Q: What does r2SCAN meta-GGA give for Bi4 Br1 Nb1 O8 (space group Pbcn, #60)?
A: The hull distance is 0.0 meV/atom, the energy of cohesion is 4.57 eV per atom, the crystal density is 8.34 g cm⁻³ and the E_form (SOC) is -1.613 eV per atom.

Task: estimate the SevenNet-0 (machine-learned potential) result for Ag1 Ir8 (space group I4/mmm, #139) (remark: doubtful: it relaxed to a cell whose proportions differ from the given one's by over 8%; without LO-TO splitting).
Answer: highest Γ-point phonon frequency 201 cm^-1

Q: What does r2SCAN meta-GGA give for a (331)-oriented surface of In1 Ni4 Sc1 (space group F-43m, #216) (spin polarisation off)?
A: The surface energy γ is 1.98 J/m².

Task: estimate the r2SCAN meta-GGA result for Ge2 La1 Ta4 (space group Cmmm, #65).
Answer: formation energy from the elements -0.37 eV per atom

Q: What does r2SCAN+SOC give for CrRh3Se4 (space group P-43m)?
A: The Rh orbital moment for magnetization along the c axis is 0.005 Bohr magnetons, the Se orbital moment for magnetization along the c axis is 0.002 Bohr magnetons and the μ_orb of Se (spins ∥ a) is 0.002 Bohr magnetons.

Task: estimate the DFT (PBEsol) result for Mg6 O7 Zn1 (space group R-3m, #166).
Answer: bulk modulus B0 164 GPa

Task: estimate the r2SCAN+U result for Ba2 Cr1 Nb1 O6 (space group P6_3/mmc, #194).
Answer: high-frequency edge of the phonon DOS 805 cm^-1, phonon band centre 321 cm^-1, Debye characteristic temperature from the first moment of the phonon spectrum 617 K, maximum phonon gap width Δω_max 40 cm^-1, zero-point vibrational energy 59.8 meV/atom and cV(298 K) 0.386 J/g·K

Q: What does r2SCAN meta-GGA give for Cs24 O48 Pr8 Sb15 Sc1 (space group P3m1, #156)?
A: The average volume per atom is 23.4 A^3/atom.

Q: What does r2SCAN shifted to the HSE06 gap give for Al1 Ba1 La1 O4 (space group P2_1/m, #11)?
A: The n(0) is 1.84, the electronic contribution to the dielectric constant is 3.37, the refractive index n (λ = 589 nm) is 1.86, the long-wavelength birefringence is 0.051, the birefringence at a wavelength of 589 nm is 0.052 and the reciprocal dispersive power is 43.

Q: What does MS1 give for Ag1 Co4 (space group I4/m, #87) (biaxially strained by +3% in the (001) plane)?
A: The magnetic moment per atom is 1.43 μ_B/atom.

Task: estimate the HSE06 hybrid DFT result for Ba1 Br1 Cl1 (space group Pnma, #62).
Answer: calculated band gap 6.22 eV

Q: What does r2SCAN with HSE06 band edges give for a hydrogen interstitial in cesium oxalate (Cs2C2O4) (space group P2_1/c, #14) (at the defect's most favorable μ limit)?
A: The defect formation energy at mid-gap is 2.15 eV.

Task: estimate the r2SCAN meta-GGA result for CsKMgSe2 (space group I-4m2).
Answer: calculated band gap 2.04 eV

Q: What does HSE06 hybrid DFT give for a (100)-oriented surface of lanthanum monogermanide (LaGe) (space group Cmcm, #63) (6.8 Å slab)?
A: The calculated band gap is 0.00 eV.
When bulk LaGe (Pnma) is measured, the band gap is 0 eV (a metal, no gap).

Q: What does r2SCAN meta-GGA give for Ca3AuAl3Si2 (space group P-62m)?
A: The Fermi-level density of states g(EF) in the presence of SOC is 0.12 per eV per atom.

Q: What does r2SCAN meta-GGA give for Au4 Ge2 La1 (space group P4_2/mnm, #136)?
A: The formation energy from the elements is -0.41 eV per atom.